Computed values

compound & space group & system & method & remark & conduction-band effective mass [m_e] & experimental value \\
\hline
alpha-B & R-3m & -3% biaxial strain in the (0001) plane, other dimensions held & r2SCAN+rVV10 & doubtful & 0.96 & unstrained B (β-rhombohedral, R-3m): electron mass 4.5 m_e \\
tetragonal CdK2Cl4 & I4/mmm, No. 139 & - & rSCAN & - & 0.51 & - \\
wurtzite gallium phosphide & P63mc, No. 186 & - & DFT (PBEsol) & - & 0.18 & GaP (F-43m): electron mass 0.25 m_e (n-type, cyclotron mass, B along [100], pulsed-field cyclotron resonance) \\
cubic cadmium telluride & - & -2% [111] uniaxial strain & DFT (PBE) & - & 0.06 & unstrained CdTe (zincblende, F-43m): electron mass 0.1 m_e (300 K) \\
SnSiO4 & Pmmm & - & DFT (PBE) & - & 0.25 & - \\
zinc-blende ZnTe & - & (001) plane strained biaxially by +1%, remaining dimensions unchanged & DFT (PBEsol) & - & 0.08 & unstrained ZnTe (F-43m): electron mass 0.13 m_e \\
rhombohedral BeZnP2Se6 & R3, No. 146 & - & r2SCAN+rVV10 & - & 0.30 & - \\
matlockite PbFCl & - & - & DFT-LDA & - & 0.42 & - \\
orthorhombic tin(II) iodide & Pmmn, No. 59 & - & r2SCAN meta-GGA & - & 0.23 & - \\
tetragonal ordered Hf0.75Zr0.25O2 & I-42m, No. 121 & - & DFT (PBEsol) & - & 0.83 & - \\
trigonal AlBN2 & P3m1, No. 156 & - & DFT (PBE) & - & 0.50 & - \\
trigonal GaBNP & P3m1, No. 156 & (0001) plane strained biaxially by -1.5% & DFT (PBE) & - & 0.24 & - \\
KCu3Se2 & C2/m & - & r2SCAN+rVV10 & - & 0.22 & - \\
defect chalcopyrite zinc indium selenide & - & - & DFT (PBEsol) & - & 0.10 & - \\
tetragonal MgCaS2 & P4/mmm, No. 123 & - & r2SCAN meta-GGA & - & 0.35 & - \\
MoSeTe & R3m & - & DFT-LDA & - & 0.54 & - \\
cubic cesium auride & Pm-3m, No. 221 & - & DFT (PBEsol) & - & 0.22 & - \\
periclase (magnesium oxide) & - & -0.8% [001] uniaxial strain & LAK & - & 0.37 & - \\
cubic magnesium orthogermanate & Fd-3m, No. 227 & (001) plane strained biaxially by +0.75% & DFT (PBEsol) & - & 0.32 & - \\
dolomite MgCaC2O6 & - & - & DFT (PBEsol) & - & 1.75 & - \\
trigonal AgScSe2 & P-3m1, No. 164 & - & DFT (PBEsol) & - & 0.40 & - \\
O3-ScNaO2 & R-3m, No. 166 & (0001) plane strained biaxially by +2%, remaining dimensions unchanged & DFT (PBEsol) & - & 1.22 & - \\
orthorhombic CaCl2 & Pnnm & - & TPSS & doubtful & 0.96 & - \\
orthorhombic Al2GaSc3N6 & Amm2, No. 38 & (100) plane strained biaxially by +2.4%, remaining dimensions unchanged & DFT (PBEsol) & - & 0.32 & - \\